AgGdRaTe3 [Cmcm, #63]; r2SCAN+rVV10; formation energy per atom -1.46 eV atom⁻¹
FrBaNbS4 [P21/m]; r2SCAN+rVV10; formation energy per atom -1.69 eV atom⁻¹
AlFe2 [Cmcm, #63]; DFT-r2SCAN; formation energy per atom -0.18 eV atom⁻¹
Al5CuLa [P4/mmm, #123]; DFT-r2SCAN; formation energy per atom -0.22 eV atom⁻¹
Sn3Sc5 [P6_3/mcm, #193]; AM05; formation energy per atom -0.74 eV atom⁻¹
O1-NiO2 [P-3m1, #164]; r2SCAN+U+rVV10; formation energy per atom -0.67 eV atom⁻¹
Bi8Te9 [R-3m, #166]; r2SCAN+rVV10; formation energy per atom -0.24 eV atom⁻¹ [lab value: formation enthalpy = -0.1749 eV/atom (powder, 298 K, EMF of concentration cells)]
TaTiO4 [P2/c, #13]; MACE-MPA-0 (machine-learned potential); formation energy per atom -3.02 eV atom⁻¹
Pd4Ca2As3 [I-4m2, #119]; DFT-r2SCAN; formation energy per atom -0.86 eV atom⁻¹
Au5Ba7 [C2/m, #12]; DFT-r2SCAN; formation energy per atom -0.67 eV atom⁻¹
MoPtO4 [P2_1/c, #14]; r2SCAN+U; formation energy per atom -1.37 eV atom⁻¹
BiSb3Se2Te4 [Pm]; PET-OMAD-S+D3(BJ) (machine-learned potential); formation energy per atom -0.21 eV atom⁻¹
GaSi3N5 [P2_1, #4]; DFT-r2SCAN; formation energy per atom -1.05 eV atom⁻¹
In2ZnMgBa [I-4m2, #119]; DFT-r2SCAN; formation energy per atom -0.38 eV atom⁻¹
Pb7S2Se3Te2 [R3m, #160]; r2SCAN+rVV10; formation energy per atom -0.39 eV atom⁻¹
Ru2Si3 [Pbcn, #60]; r2SCAN+D4; formation energy per atom -0.65 eV atom⁻¹
Hf3SiO [Cmcm, #63]; DFT-r2SCAN; formation energy per atom -1.56 eV atom⁻¹
Sn2AlLiO6 [Pmm2, #25]; DFT-PBEsol; formation energy per atom -1.83 eV atom⁻¹
AgNaSiS3 [P2_1, #4], NSP calculation; r2SCAN+rVV10; formation energy per atom -0.81 eV atom⁻¹
Ga3ScS6 [P-31c, #163]; DFT-r2SCAN; formation energy per atom -1.12 eV atom⁻¹
UNi2Na2Se4 [P-1, #2]; DFT-r2SCAN; formation energy per atom -1.05 eV atom⁻¹
CoRh2Te4 [C2/m]; DFT-r2SCAN; formation energy per atom -0.34 eV atom⁻¹
HgZnSSe [Cm]; SevenNet-l3i5 (machine-learned potential); formation energy per atom -0.43 eV atom⁻¹
Ni2TiSn [Fm-3m]; revPBE; formation energy per atom -0.41 eV atom⁻¹ [lab value: formation enthalpy = -187 kJ/mol (298 K, direct reaction calorimetry)]